Calculated properties

| Compound | Symmetry | System | Functional | Remark | top zone-centre optical mode [cm-1] | measured |
|---|---|---|---|---|---|---|
| Be1 F4 Mg1 | Cmcm, orthorhombic | - | r2SCAN+rVV10 | without LO-TO splitting | 959 | - |
| cubic ReO$_3$ | - | - | MACE-MPA-0 (machine-learned potential) | without LO-TO splitting | 697 | - |
| Hg2As3Cl | C2/c | - | r2SCAN+rVV10 | without LO-TO splitting | 265 | - |
| wurtzite CdS | P6$_3$mc, hexagonal | - | PBEsol | without LO-TO splitting | 296 | CdS (F-43m): highest zone-centre phonon = 246 cm⁻¹ (film, 4.1 nm, 100 K, in situ resonant Raman) |
| H1 K2 Nb1 O4 | Pc, monoclinic | - | r2SCAN | without LO-TO splitting | 3831 | - |
| α-Ti | P6$_3$/mmc, hexagonal | +1.6% biaxial strain in the (0001) plane, other dimensions held | PET-MAD-S 1.6 (machine-learned potential) | without LO-TO splitting | 183 | - |
| ZnIr2S4 | Fd-3m | - | r2SCAN+rVV10 | without LO-TO splitting | 410 | - |
| rock-salt CaSe | Fm$\bar{3}$m, cubic | - | LDA | without LO-TO splitting | 192 | highest zone-centre phonon = 168 cm⁻¹ (single crystal, infrared reflection) |
| Ca1 Ga1 Ge1 H1 | P3m1, trigonal | - | PET-OMAD-S (machine-learned potential) | without LO-TO splitting | 1177 | - |
| C2 Nb1 Ta1 V1 | R3m, rhombohedral | - | PBEsol | without LO-TO splitting | 671 | - |
| ordered Ga$_{0.5}$Al$_{0.5}$Sb | P$\bar{4}$m2, tetragonal | - | PBEsol | without LO-TO splitting | 325 | - |
| gamma-TiAl | P4/mmm | at 10 GPa | r2SCAN | without LO-TO splitting | 355 | - |
| ordered Si$_{0.125}$Ge$_{0.875}$ | P$\bar{4}$3m, cubic | +2% biaxial strain in the (110) plane, other dimensions held | MACE-MPA-0 (machine-learned potential) | without LO-TO splitting | 321 | - |
| TeO2 | P-421m | - | r2SCAN | without LO-TO splitting | 790 | TeO2 (P41212): highest zone-centre phonon = 786 cm⁻¹ (at 85 K, by Raman scattering, on a single crystal) |
| C1 Hf2 O1 | R$\bar{3}$m, rhombohedral | - | PBEsol | without LO-TO splitting | 674 | - |
| Al1 Nb1 Ru2 | P4/mmm, tetragonal | - | PBEsol | without LO-TO splitting | 372 | - |
| Hf1 N2 Ta1 | P$\bar{6}$m2, hexagonal | - | PET-OMAD-S (machine-learned potential) | without LO-TO splitting | 649 | - |
| Ba1 Bi1 Cl1 O2 | Cmcm, orthorhombic | - | r2SCAN | without LO-TO splitting | 562 | - |
| monoclinic ZrO$_2$ | - | at 6 GPa | PBEsol | without LO-TO splitting | 743 | ZrO2 (monoclinic, P21/c) at ambient pressure: highest zone-centre phonon = 757 cm⁻¹ (highest Raman-active mode, Raman spectroscopy) |
| B2 RhAl | Pm$\bar{3}$m, cubic | - | LDA | without LO-TO splitting | 295 | - |
| fluorite-type AuGa$_2$ | - | -1.2% uniaxial strain along [001] | CHGNet 0.3.0 (machine-learned potential) | without LO-TO splitting | 97 | - |
| Cl4 O1 Rb1 Ta1 | P4, tetragonal | - | r2SCAN+rVV10 | without LO-TO splitting | 591 | - |
| ZrVB2 | P4/mmm | - | PBEsol | without LO-TO splitting | 721 | - |
| GeO2 | I41/amd | - | PBEsol | without LO-TO splitting | 797 | GeO2 (rutile-type, P42/mnm): highest zone-centre phonon = 873 cm⁻¹ (300 K, micro-Raman spectroscopy) |